First-principles data

C₂₀H₃₀F₆FeP [C2/m] was studied in r²SCAN+rVV10, where its hull distance equals 55 meV/atom, its E_coh equals 4.58 eV per atom and its mass density equals 1.57 g/cm^3.
Sc₈AuGa₂ [C2/m] was studied in r²SCAN, where its EFG Vzz (Ga) equals 3.70 ×10²¹ V/m², its asymmetry parameter η of the Ga EFG tensor equals 0.71, its magnitude of CQ(Ga) equals 15.3 MHz and its highest ν_NQR(Ga) equals 8.27 MHz.
Within r²SCAN shifted to the HSE06 gap, Li2BeSiO4 [Pc] is found to have a refractive index in the long-wavelength limit of 1.61, an electronic part of the relative permittivity (εel) of 2.58, a refractive index at 589 nm of 1.62, a long-wavelength birefringence of 0.008, a birefringence at a wavelength of 589 nm of 0.009 and a νd of 86. Experimentally, Li2BeSiO4 (Pc) has a refractive index of 1.633 (at 589 nm, greatest principal value).
Within r²SCAN, Si₅C₂Ge₃ [R3m] is found to have an electronic density of states near the Fermi level (within about 0.2 eV) of 0.110 states/eV per atom.
ZrO₂(101) [P4₂/nmc] on monolayer HfS₂ was studied in r²SCAN+rVV10 (remark: it rests on a soft mode; an idealized interface; this method failed its lab check), where its relaxed-ion inverse interface capacitance equals 5.2 m²/F and its EOT increase with ions allowed to relax equals 1.8 Å.
CaY2Mg3 [P4/mmm] was studied in r²SCAN, where its wavelength at the reflectance minimum equals 490 nm and its reflectance at the dip equals 51 %.
Within r²SCAN+rVV10, amorphous indium gallium zinc oxide (In₀.₄₇Ga₀.₃₇Zn₀.₁₆O₁.₄₂) (remark: a learned potential made the glass) is found to have a ρ of 6.10 g/cm^3.
Within HSE06, the (Mg_Ti–Al_Ti) defect complex in anatase (TiO₂) (remark: the host may rearrange around Al_Ti–Mg_Ti(0)) is found to have a (0/3-) thermodynamic transition level above the valence band edge of 1.51 eV and a (0/3-) thermodynamic transition level below the conduction band edge of 2.14 eV.
GeV₂O₆ [P1̄] was studied in r²SCAN+U, where its volume dependence of the magnetic moment, ∂ln m/∂ln V equals 0.41 and its modulus of hydrostatic compression equals 132 GPa.
Within r²SCAN, ZrTiZn₂ [P4/mmm] is found to have a width of the energy range where the principal components of Re ε differ in sign of 0.00 eV and an average imaginary part of the interband relative permittivity (800–2500 nm) of 36.
FeIr₅ [Amm2] was studied in r²SCAN, where its EFG Vzz (Fe) equals 0.68 ×10²¹ V/m² and its asymmetry parameter η of the Fe EFG tensor equals 0.77.
La₅NiTe₂ [Pbam] was studied in r²SCAN+rVV10, where its 5s orbital population per Te atom (occupied states) equals 1.6, its band center ε_5s − EF of occupied Te states equals -12.24 eV, its 5p orbital population per Te atom (occupied states) equals 4.3 and its band center ε_5p − EF of occupied Te states equals -4.08 eV.
Within HSE06, the (010) face of MnSO₃·3H₂O [P2₁/c] (terminated by O (out of O₂H) over H, H, OH (out of O₂H) and S, from the bulk band edges) is found to have a conduction band minimum below the vacuum level of 0.63 eV.
Within HSE12+SOC, the (100) face of SrTiN₂ [P4/nmm] (17.3-Å-thick slab) is found to have a theoretical min. direct gap of 2.694 eV. When bulk SrTiN2 (P4/nmm) is measured, the band gap is 1.63 eV (polycrystal, optical absorption edge).
Within r²SCAN+rVV10, Na₂LiNp₃Se₆ [C2/m] is found to have an EFG Vzz (Na) of 0.03 ×10²¹ V/m², an asymmetry parameter η of the Na EFG tensor of 0.39, a magnitude of CQ(Na) of 0.076 MHz, a highest ν_NQR(Na) of 0.039 MHz and an EFG Vzz (Li) of 0.00 ×10²¹ V/m².
Within HSE06 + SOC, AgSn₂As₃ [Cc] is found to have a thermopower of the undoped material at 300 K assuming DOS-proportional scattering of -150 uV/K, a thermopower of the undoped material at 600 K assuming DOS-proportional scattering of -96 uV/K and a thermopower of the undoped material at 900 K assuming DOS-proportional scattering of -67 uV/K.